Calculated properties

According to DFT-r2SCAN, Sc5Pd4Si6 (space group Immm) has an unscreened free-carrier plasma energy ħω_p of 2.24 eV, a lowest bare plasma energy over all polarisations of 1.56 eV, a first (lowest) plasmon energy of 17.09 eV, a solar absorptivity of the opaque material of 50 %, a fraction of daylight transmitted by a 10-nm-thick film of 22 % and a width of the photon-energy range with hyperbolic dispersion of 0.00 eV. According to DFT-r2SCAN, Ni₃As (space group #63) has a resistivity × MFP, worst axis of 17.5 ×10⁻¹⁶ Ω m² and a spin polarization P of the electric current of 27 %. According to r2SCAN with HSE06 band edges, copper-site magnesium in delafossite CuScO₂ (space group #166) has a no. of unpaired e⁻ (charge +1) of 0.00, a no. of unpaired e⁻ (charge 0) of 1 and a no. of unpaired e⁻ (charge -1) of 0.00. According to r2SCAN+U+rVV10, TlCrI4 (space group C2/c) has a ⟨V_Bader⟩(Tl) of 34.9 Å3, a ⟨V_Bader⟩(Cr) of 11.7 Å3 and a ⟨V_Bader⟩(I) of 44.7 Å3. According to DFT-PBEsol, Mn₂AlPb (space group #107) (remark: doubtful: differences from other cells or methods may come from unequal k-meshes, smearings or other settings) has a lowest optical-branch frequency at the BZ center (negative for an imaginary mode) of 61.07 cm-1. At the DFT-r2SCAN level, mooihoekite (Cu₉Fe₉S₁₆) shows an ωp of 0.47 eV, a root-mean-square Fermi velocity of 0.68 ×10⁵ m/s, an interconnect figure of merit ρλ of 171 ×10⁻¹⁶ Ω m², a smallest principal plasma frequency of 0.43 eV, a maximum plasma energy ħω_p of 0.53 eV and a ρ × λ (best axis) of 139 ×10⁻¹⁶ Ω m². At the DFT-HSE06 level, a beryllium-site vacancy in Be₂SnGeP₄ (space group #82) (2c site (0, 0.5, 0.25)) (remark: further charges may be stable) shows a (1+/2+) thermodynamic transition level above the valence band edge of 0.42 eV, a (1+/2+) thermodynamic transition level below the conduction band edge of 1.21 eV, a (2-/1+) thermodynamic transition level above the valence band edge of 0.75 eV and a (2-/1+) thermodynamic transition level below the conduction band edge of 0.88 eV. According to r2SCAN+rVV10, the cubic NbIr₃(110)/cubic CeO₂(110) interface has a smallest cross-interface atomic separation of 2.03 Å and an interface dipole Δ of 1.33 eV. At the DFT-r2SCAN level, Ba3In2O5F2 (space group I4/mmm) shows an average volume per atom of 16.7 Å³ per atom. According to DFT-r2SCAN, TbPd2Ge2 (space group I4/mmm) has an average on-site force constant of Tb of 68 N/m, an average on-site force constant of Pd of 105 N/m and an average on-site force constant of Ge of 150 N/m. At the DFT-r2SCAN level, V-phase Nb₄Ni₄Si₇ shows an Im ε_inter at ħω = 0.5 eV of 74, an Im ε_inter at ħω = 0.75 eV of 61, an Im ε_inter at ħω = 1 eV of 39, an Im ε_inter at ħω = 1.25 eV of 30, an Im ε_inter at ħω = 1.5 eV of 25 and an Im ε_inter at ħω = 2 eV of 21. According to r2SCAN with HSE06 band edges, interstitial Ba in BaTi5O11 (space group P21/c) has an emission linewidth at 300 K for hole capture by the +1 charge state of 0.60 eV. In the lab, SnCl2 (Pnma) shows a volume of 26.49 Å³/atom (diffraction). According to PBE0, PbCl2-type SnCl₂ has an average volume per atom of 30.0 Å³ per atom. At the LAK level, HfV₂C₂ (space group #71) (keeping the TiV₂C₂ lattice) shows a density of states within about 0.2 eV of the Fermi energy of 0.329 states/eV per atom. At the DFT-r2SCAN level, KAu(NO₃)₄ (space group #14) shows an upper limit of the phonon spectrum of 1618 cm-1, a highest LO phonon frequency at Γ of 1618 cm-1, a phonon band center of 538 cm-1, a Debye temperature from the mean phonon frequency of 1032 K, a width of the largest phonon bandgap of 322 cm-1 and a zero-point energy correction of 100.0 meV atom⁻¹. According to DFT-r2SCAN, Ag4RhF7 (space group F-43m) has a largest purely electronic Pockels coefficient rel of 0.98 pm/V and a refractive index n of 1.864. According to DFT-r2SCAN, the CsCl-type AgF (2 1 1) surface has a surface formation energy of 0.51 J m-2. According to DFT-r2SCAN, Sc₂Ni₃Al₅ (space group #36) has a Sc 3d PDOS at EF (states/eV/Sc atom) of 0.70, a Ni 3d PDOS at EF (states/eV/Ni atom) of 0.33 and an Al 3p PDOS at EF (states/eV/Al atom) of 0.29. At the r2SCAN+U+rVV10 level, Cs₂MnI₂Br₄ (space group #139) shows a net magnetization of 0.11 T. According to r2SCAN+rVV10, an Al(111)/MgF₂(110) (rutile structure) stack (remark: this method failed a lab check: a work of adhesion's change between two substrates) has an ideal work of separation of 0.42 J m-2, a W_adh (upper limit 2 × metal surface energy) of 0.42 J m-2 and a contact angle (CA) of 126 deg. According to r2SCAN + spin-orbit coupling, mobile electrons in BiInS₂ (space group #166) (remark: The undoped crystal's own electrons and holes change the coefficient by 10 μV/K or more up to 10²¹ per cm³ at 300 K, up to 10²¹ at 600 K and up to 10²¹ at 900 K, and the second set's often at heavier doping and lower temperature too. Those values hang on the overlap, and on giving electrons and holes the same relaxation time. r2SCAN can close a real gap. HSE06 gives these bands no gap) has a maximum power factor divided by relaxation time at 600 K of 0.30 ×10¹⁰ W/(m K² s) and a maximum power factor divided by relaxation time at 900 K of 0.73 ×10¹⁰ W/(m K² s). At the DFT-r2SCAN level, Ca2Pt2Ga3Ge (space group Cm) shows a principal EFG component Vzz at the Ge site of 6.85 ×10²¹ V/m², an EFG asymmetry parameter η at the Ge site of 0.40, a modulus of the germanium nuclear quadrupole coupling e²Qq/h of 32.5 MHz and a highest NQR transition frequency for Ge of 5.34 MHz. At the DFT-r2SCAN level, InGaAs₂(001) contacted by WSi₂ shows an interfacial energy of 1.88 J m-2. According to HSE06 + spin-orbit coupling, electrons in ZrPdSi (space group Pnma) has a thermopower at 600 K for a doping level of 1e+18 cm⁻³ of -9 uV/K, a thermopower at 600 K for a doping level of 1e+19 cm⁻³ of -11 uV/K, a thermopower at 600 K for a doping level of 1e+20 cm⁻³ of -24 uV/K and a thermopower at 600 K for a doping level of 1e+21 cm⁻³ of -48 uV/K.